Computed values

In$_4$P$_3$N (P$\bar{4}$3m) | PBEsol | atomic volume: 22.6 Å3/atom
NaLiMoO4 (Imma) | PBEsol | low-frequency dielectric constant: 21.9
Heusler LiAg$_2$Sn (Fm$\bar{3}$m) | vdW-DF-C09 | density of states N(E) averaged over approximately E$_F$ ± 0.4 eV: 0.225 states/eV per atom
Zr$_2$Ti$_3$PtSb$_3$ (P6$_3$/mcm) | r2SCAN+rVV10 | density ρ: 8.51 g/cm3 | E$_{hull}$ (compound itself excluded from the hull): 75 meV per atom | E$_{coh}$: 5.30 eV/atom | total DOS at the Fermi energy: 0.64 per eV per atom
Cs2AgAlAs2 (Ibam) | r2SCAN | net spin moment: 0.00 μB/atom
Na2ZnGe (F-43m) | PBEsol | density ρ: 4.029 g/cm3 | ⟨d$_{NN}$⟩: 2.909 Å | lattice constant a: 6.719 Å | mean distance between the sodium site and the 8 closest atoms: 2.909 Å
Ca$_3$Sc$_2$Zr$_3$O$_{12}$ (Ia$\bar{3}$d) | r2SCAN | density ρ: 4.04 g/cm3 | E$_{coh}$: 6.80 eV/atom
ZnTe (F-43m), at 1.5 GPa | PBE+U | atomic volume: 28.3 Å3/atom; vs experiment: ZnTe (F-43m) at ambient pressure: volume = 28.22 Å³/atom (diffraction)